Calculated properties

Formula  Symmetry  Method  Result  expt.
GaPuF6  Fm-3m  r2SCAN+U  hull distance 89 meV/atom; density 4.86 g/cm³  -
RbCuH2  Fddd  r2SCAN meta-GGA  hull distance 0.0 meV/atom; cohesive energy of the solid 2.52 eV per atom; density 3.59 g/cm³  -
tetragonal barium cerium tantalum nitride (Ba2CeTa2N6)  #139  r2SCAN meta-GGA  hull distance 0.0 meV/atom; cohesive energy of the solid 6.28 eV per atom; density 8.17 g/cm³; DFT+SOC formation energy -1.484 eV per atom  -
tetragonal RaCuSi2O6  #139  r2SCAN+U  hull distance 0.0 meV/atom; density 5.10 g/cm³; DFT+SOC formation energy -2.759 eV per atom  -
monoclinic Mn2(SO4)3 (manganese(III) sulfate)  #14  r2SCAN+U  hull distance 0.0 meV/atom; density 3.22 g/cm³  Mn2(SO4)3 (phase not stated): density = 3.24 g/cm³ (given as specific gravity)
monoclinic lithium technetium oxide (Li3Tc2O6)  #12  r2SCAN meta-GGA  hull distance 55 meV/atom; cohesive energy of the solid 5.01 eV per atom; density 4.90 g/cm³  -
AlSb (aluminum antimonide)  -  r2SCAN+rVV10  hull distance 0.0 meV/atom; cohesive energy of the solid 3.51 eV per atom; density 4.23 g/cm³; DFT+SOC formation energy -0.236 eV per atom  cohesive energy = 3.6 eV per atom, density = 4218 kg/m³ (298 K), formation enthalpy = -50.4 kJ/mol
tetragonal rubidium copper zinc fluoride (Rb2CuZnF6)  #139  r2SCAN meta-GGA  hull distance 10 meV/atom; cohesive energy of the solid 3.80 eV per atom; density 4.86 g/cm³  -
tetragonal Li2EuSiSe4  #121  r2SCAN meta-GGA  hull distance 4 meV/atom; cohesive energy of the solid 3.88 eV per atom; density 4.55 g/cm³  -
monoclinic rubidium uranium chloride (Rb3UCl6)  #14  r2SCAN+U  hull distance 20 meV/atom; density 3.27 g/cm³  -
Fr2RaNb2O7  C2/m  r2SCAN meta-GGA  hull distance 13 meV/atom; density 7.55 g/cm³; DFT+SOC formation energy -2.751 eV per atom  -
triclinic zinc iron molybdenum oxide (Zn3Fe4Mo6O24)  #2  r2SCAN+U  hull distance 87 meV/atom; density 4.46 g/cm³  -
orthorhombic GeRuS  #31  r2SCAN meta-GGA  hull distance 0.0 meV/atom; cohesive energy of the solid 4.88 eV per atom; density 7.16 g/cm³  -
trigonal strontium palladium uranium oxide (SrPdUO6)  #163  r2SCAN meta-GGA  hull distance 60 meV/atom; cohesive energy of the solid 5.55 eV per atom; density 6.46 g/cm³; DFT+SOC formation energy -2.423 eV per atom  -
rhombohedral rubidium potassium magnesium hydride (Rb2KMg3H9)  #166  r2SCAN meta-GGA  hull distance 14 meV/atom; cohesive energy of the solid 2.23 eV per atom; density 2.19 g/cm³  -
monoclinic barium bismuth tantalum oxide (Ba2BiTaO6)  #12  r2SCAN meta-GGA  hull distance 10 meV/atom; cohesive energy of the solid 5.91 eV per atom; density 8.01 g/cm³; DFT+SOC formation energy -2.717 eV per atom  -
monoclinic K4BaGe3O9  #5  r2SCAN meta-GGA  hull distance 5 meV/atom; cohesive energy of the solid 4.60 eV per atom; density 3.70 g/cm³  -
monoclinic Rb2PoS3  #14  r2SCAN+rVV10  hull distance 0.0 meV/atom; cohesive energy of the solid 3.07 eV per atom; density 3.85 g/cm³; DFT+SOC formation energy -0.794 eV per atom  -
Pb(OH)I  Pnma  r2SCAN meta-GGA  hull distance 0.0 meV/atom; cohesive energy of the solid 3.36 eV per atom; density 6.59 g/cm³; DFT+SOC formation energy -0.971 eV per atom  density = 6.827 g/cm³ (iodolaurionite, single crystal, 288 K, specific gravity)
monoclinic potassium neptunium plutonium oxide (K3NpPu2O9)  #8  r2SCAN+U  hull distance 51 meV/atom; density 6.95 g/cm³  -
KPdPaS3  Cmcm  r2SCAN meta-GGA  hull distance 0.0 meV/atom; cohesive energy of the solid 4.95 eV per atom; density 5.51 g/cm³; DFT+SOC formation energy -1.588 eV per atom  -
monoclinic cesium tantalum nickel selenide (Cs2TaNiSe4)  #15  r2SCAN+rVV10  hull distance 9 meV/atom; cohesive energy of the solid 4.32 eV per atom; density 5.22 g/cm³; DFT+SOC formation energy -1.113 eV per atom  -
orthorhombic francium neptunium oxide (Fr2NpO3)  #36  r2SCAN+rVV10  hull distance 13 meV/atom; density 8.29 g/cm³; DFT+SOC formation energy -2.499 eV per atom  -
Na2BiAsSe4  P2/m  r2SCAN+rVV10  hull distance 49 meV/atom; cohesive energy of the solid 3.04 eV per atom; density 5.44 g/cm³; DFT+SOC formation energy -0.661 eV per atom  -